Calculated properties

| Compound | Symmetry | System | experiment | Theory | Result |
|---|---|---|---|---|---|
| Au$_{3}$SSe$_{3}$V | R3m | - | - | DFT-PBEsol | calculated smallest valence-to-conduction band gap at the same k-point 0.789 eV |
| BeZn3S4 | I-42m | - | - | r2SCAN+rVV10 | calculated smallest valence-to-conduction band gap at the same k-point 3.388 eV |
| LuInAl2O6 | P4/mmm | - | - | DFT-r2SCAN | calculated smallest valence-to-conduction band gap at the same k-point 0.349 eV |
| K2YBiS4 | P2/m | - | - | HISS+SOC | calculated smallest valence-to-conduction band gap at the same k-point 2.611 eV; VRH shear modulus G 28.41 GPa; E$_{VRH}$ 70.57 GPa; Hill-averaged Poisson ratio 0.242; aggregate compressional wave velocity V$_{P}$ 4.586 km s⁻¹; v$_{t}$ (polycrystal) 2.676 km s⁻¹ |
| BaMg$_{2}$O$_{3}$ | Immm | - | - | SCAN0 | calculated smallest valence-to-conduction band gap at the same k-point 6.044 eV |
| Sc2InAlN4 | P2/m | +1.2% uniaxial strain along [100] | - | evGW0@PBEsol | calculated smallest valence-to-conduction band gap at the same k-point 3.052 eV |
| C$_{4}$H$_{2}$N$_{2}$O$_{4}$ | P2$_{1}$/c | under 3 GPa pressure | - | HSEsol | calculated smallest valence-to-conduction band gap at the same k-point 3.627 eV |
| AuBa$_{2}$BrO$_{2}$ | R$\bar{3}$m | - | - | PBEsol+U | calculated smallest valence-to-conduction band gap at the same k-point 2.542 eV |
| 10H-SiC | P3m1 | -1% uniaxial strain along [0001] | unstrained SiC (3C, F-43m): smallest direct gap = 6.0 eV (298 K) | GLLB-SC | calculated smallest valence-to-conduction band gap at the same k-point 4.429 eV |
| AsAu$_{3}$KNa$_{2}$Sb | R3m | - | - | r2SCANh | calculated smallest valence-to-conduction band gap at the same k-point 0.971 eV |
| GaIn$_{3}$P$_{4}$ | P$\bar{4}$m2 | at the lattice parameters of In$_{3}$GaAs$_{4}$ | In0.75Ga0.25P (P63mc): band gap = 1.6 eV (nanostructure, 10 K, photoluminescence assigned to band-to-band emission) | DFT-HSE06 | calculated smallest valence-to-conduction band gap at the same k-point 0.888 eV |
| CaINSr | R$\bar{3}$m | - | - | DFT-HSE06 | calculated smallest valence-to-conduction band gap at the same k-point 3.193 eV; VRH shear modulus G 29.79 GPa; E$_{VRH}$ 74.36 GPa; C11 97.84 GPa; C12 34.58 GPa; C13 22.09 GPa |